Calculated properties

Compound	Space group	Case	Method	Remark	Result	experiment
Cu<sub>2</sub>GeSe<sub>3</sub>	Fdd2	-	DFT (PBEsol)	-	volume 21.3 Å³ per atom	Cu2GeSe3 (Cc): volume 21.48 Å³/atom (293 K, diffraction)
amorphous Ge19Te54Se27	-	-	r2SCAN with HSE06's shift	a learned potential made the glass	refractive index at 1550 nm 3.611	-
ScZr<sub>8</sub> (10-10) surface	P6/mmm	22.3-Å-thick slab	r2SCAN meta-GGA	-	mean distance to the nearest neighbour 2.965 Å; distance between the film's outermost nuclei 20.09 Å; shortest distance between two atoms 2.853 Å	-
Ta<sub>2</sub>Nb<sub>4</sub>PtAl (201) surface	Pmmm	-	r2SCAN meta-GGA	-	surface energy 2.47 J/m²	-
Ba3Ta6Si4O26	P-62m	-	r2SCAN meta-GGA	-	electron density of states mass 3.3 m_e; effective density of conduction states at 300 K 1.5e+20 per cm³; distance to the next conduction band 0.23 eV; hole mass 7.7 m_e; hole density of states mass 14 m_e; effective density of valence states at 300 K 1.3e+21 per cm³	-
Ag2MnFe2(PO4)3	C2/c	-	r2SCAN+U shifted to the HSE06 gap	-	calculated onset above band gap 0.00 eV; onset of direct absorption at 10 per μm 1.12 eV; direct absorption at 589 nm 0.40 per μm; efficiency of an ideal solar cell 0.5 μm thick by direct absorption 18.1 %	-
Na<sub>2</sub>PbGeSe<sub>4</sub>	Cm	-	SevenNet-l3i5 (machine-learned potential)	without LO-TO splitting	highest zone-center phonon frequency 256 cm⁻¹	-
Ir14PtAl3	Pm	far pair	HSE06 hybrid DFT	doubtful: it includes the strain energy of another functional's geometry	interaction energy of the pair (negative for attraction) 0.113 eV	-
V<sub>3</sub>SiC	Pnma	-	PET-OMAD-S (machine-learned potential)	-	volume 11.2 Å³ per atom	-
Pb<sub>2</sub>SnS<sub>3</sub>	Pmmn	-	DFT (PBEsol)	-	bulk modulus 54 GPa	-
PbTe (110) deposited on Na<sub>2</sub>S (110), lattice match 2	-	-	r2SCAN+rVV10	-	work of separation 0.747 J/m²; shortest distance across 2.83 Å; interface dipole 1.11 eV	-
Ti<sub>33.33</sub>O<sub>66.67</sub> glass	-	lithium in an interstitial position (Li<sub>i</sub>), arithmetic mean over sites	HSE06 hybrid DFT	this method missed its lab check; a learned potential made the glass; only 1 of 6 sites gave a value	vertical level above valence band (charge 0 to +1) 2.50 eV; vertical level below conduction band (charge 0 to +1) 1.74 eV	-